Computed values

zircon-type ScPO$_4$ was studied in r2SCAN+D4, where its volume equals 10 Å³ per atom. In the lab, it shows a volume of 10.50 Å³/atom (diffraction).

SrCa$_3$Ru$_4$O$_{12}$ (Pm, No. 6) was studied in r2SCAN, where its volume equals 12 Å³ per atom.

Pd$_3$In (R$\bar{3}$m, No. 166) was studied in HSE06, where its volume equals 16 Å³ per atom.

MoPdPt (Pmmm, No. 47) was studied in r2SCAN, where its volume equals 15 Å³ per atom.

Within r2SCAN+rVV10, CsLi2NbS4 (I-42m) is found to have a volume of 26 Å³ per atom.

MoGeSi (P4/nmm, No. 129) was studied in r2SCAN, where its volume equals 15 Å³ per atom.

Within r2SCAN, La$_2$MnFe$_3$As$_4$ (P$\bar{4}$m2, No. 115) (remark: not the ground state) is found to have a volume of 18 Å³ per atom.

CaFeO$_2$ (C2/m, No. 12) was studied in r2SCAN, where its volume equals 12 Å³ per atom. Measurements on CaFeO2 (P4/mmm) find a volume of 12.69 Å³/atom (diffraction).

Ca$_2$CdAs$_2$ (Cmc2$_1$, No. 36) was studied in rev-vdW-DF2, where its volume equals 25 Å³ per atom. As measured, it has a volume of 25.44 Å³/atom (296 K, diffraction).

Y$_3$Sc$_2$Mg (P4/mmm, No. 123) was studied in r2SCAN, where its volume equals 29 Å³ per atom.

Within r2SCAN, Mo$_7$Se$_8$ (P3$_1$, No. 144) is found to have a volume of 21 Å³ per atom.

Within r2SCAN, ScZrVB$_6$ (P$\bar{6}$m2, No. 187) is found to have a volume of 9 Å³ per atom.

Within r2SCAN+rVV10, C$_{16}$H$_{15}$NO$_3$ (P$\bar{1}$, No. 2) is found to have a volume of 8 Å³ per atom.

Within r2SCAN+D3(BJ), Pd$_2$Te$_2$I$_3$Br (Pm, No. 6) is found to have a volume of 30 Å³ per atom.

Within HSE06, SrRuZn (P$\bar{6}$m2, No. 187) is found to have a volume of 23 Å³ per atom.

Within r2SCAN, NaAg$_2$Cu$_2$Fe$_5$Se$_{10}$ (I$\bar{4}$, No. 82) is found to have a volume of 23 Å³ per atom.

LiNb2Cl6 (C2/m) was studied in r2SCAN+rVV10, where its volume equals 21 Å³ per atom.

Within r2SCAN, KAlO$_2$ (Fd$\bar{3}$m, No. 227) is found to have a volume of 16 Å³ per atom. Measurements on KAlO2 (Pbca) find a volume of 14.35 Å³/atom (300 K, diffraction).

C$_6$H$_{14}$N$_4$O$_4$S$_2$ (P$\bar{1}$, No. 2) (at 1 GPa) was studied in PET-OMat-S+D3(BJ) (machine-learned potential), where its volume equals 9 Å³ per atom. Experiment gives C6H14N4O4S2 (P-1) at ambient pressure a volume of 10.85 Å³/atom (300 K, diffraction).

Within r2SCAN+rVV10, InSb (Pbam, No. 55) is found to have a volume of 35 Å³ per atom. In experiments on InSb (F-43m), the volume is 34.12 Å³/atom (diffraction).

W$_4$MoO$_{12}$ (P1, No. 1) was studied in r2SCAN+U, where its volume equals 13 Å³ per atom.

ordered Ta$_{0.5}$Nb$_{0.5}$Mo$_3$ (Amm2, No. 38) was studied in SOGGA, where its volume equals 16 Å³ per atom.

Within RPBE, CsLaP$_4$O$_{12}$ (P2$_1$, No. 4) is found to have a volume of 18 Å³ per atom. In the lab, it shows a volume of 16.23 Å³/atom (293 K, diffraction).

PdGeSi (I4mm, No. 107) was studied in LAK, where its volume equals 16 Å³ per atom.